Simulation summary

IrI2Cl (C2/m) / r2SCAN+rVV10 / zz component of the I electric-field-gradient tensor in its principal axis system -71.9 ×10²¹ V/m² / quadrupole asymmetry parameter for iodine 0.33 / abs(CQ) for I 1196 MHz / highest I NQR frequency 351 MHz / zz component of the Cl electric-field-gradient tensor in its principal axis system -19.4 ×10²¹ V/m² / quadrupole asymmetry parameter for chlorine 0.48
Cu2Se3S (Pm) / DFT (r2SCAN) / per-atom electron population of the occupied Cu(3d) states 9.6 / Cu 3d-band center vs. EF (occupied states) -2.77 eV / per-atom electron population of the occupied Se(4p) states 4.3 / Se 4p-band center vs. EF (occupied states) -3.95 eV / per-atom electron population of the occupied S(3p) states 4.5 / S 3p-band center vs. EF (occupied states) -4.21 eV
Ag1 Li2 P1 Se4 (No. 121) / SevenNet-0 (machine-learned potential) / cell volume per atom 24.3 Å3/atom
Ge3 O8 Sr2 (No. 12), H interstitial, optimal growth conditions for forming the defect / r2SCAN with HSE06 band edges / E_form (EF at midgap) 0.37 eV
C2/m TaAs2(10-1) on I41/amd HfSiO4(101) / r2SCAN+rVV10 with HSE06 band edges (remark: this method failed a lab check: a barrier's change between two metals on one substrate) / barrier height ΦBn 4.62 eV / barrier height ΦBp 2.67 eV
F4 Xe1 (No. 14) / r2SCAN+rVV10 / zz component of the Xe electric-field-gradient tensor in its principal axis system -255 ×10²¹ V/m² / quadrupole asymmetry parameter for xenon 0.00 / abs(CQ) for Xe 704 MHz / highest Xe NQR frequency 352 MHz
Ba1 Pt1 Sr1 (No. 129) / DFT (r2SCAN) / calculated band gap Eg 0.00 eV
chalcopyrite CuGaS2 (I-42d) / DFT (r2SCAN) / heat capacity per unit mass at constant volume and 298 K 0.453 J/g·K
Ga13 Ru2 (No. 2) / DFT (r2SCAN) / zz component of the Ru electric-field-gradient tensor in its principal axis system -2.17 ×10²¹ V/m² / quadrupole asymmetry parameter for ruthenium 0.38 / abs(CQ) for Ru 24.1 MHz / highest Ru NQR frequency 7.04 MHz
Ag3 F8 Rh1 (No. 21) / DFT (r2SCAN) / distance between the nearest rhodium and fluorine atoms 1.94 Å / distance between the nearest silver and fluorine atoms 2.10 Å
Cr1 Li1 O2 (No. 227) / hybrid DFT (HSE06) / max abs(m) in Cr atomic spheres 2.44 μB; vs measured: Cr1 Li1 O2 (R-3m): ordered moment 2.68 μB (for Cr, neutron diffraction)
Co2 Nb1 Ti1 (No. 123) / DFT (r2SCAN) / bulk elastic modulus 179 GPa
rock-salt SnS (Fm-3m) / HSE06 + SOC / undoped conductivity σ divided by scattering time τ at 300 K 0.72 ×10¹⁸ per Ω m s / undoped conductivity σ divided by scattering time τ at 600 K 5.1 ×10¹⁸ per Ω m s / undoped conductivity σ divided by scattering time τ at 900 K 11 ×10¹⁸ per Ω m s
Mo(110) on Zr-ended ZrB2(0001) (aluminium diboride structure) / r2SCAN+rVV10 / interfacial work of separation 4.67 J m-2 / work of adhesion Wad (at most 2γ_metal) 4.67 J m-2 / contact angle 67 degrees / equilibrium interfacial distance d0 2.57 Å
O23 Rb6 Si10 (No. 189) / DFT (r2SCAN) / cell volume per atom 16.7 Å3/atom; vs measured: O23 Rb6 Si10 (Amm2): volume 15.73 Å³/atom (diffraction)
fergusonite YbNbO4, 300 K / DFT (r2SCAN) / third- to second-order force ratio F3/F2 in percent at classical thermal displacements 14 / % of heat-carrying phonon scattering from 4ph processes 6 / 100 × κC/(κP + κC) 7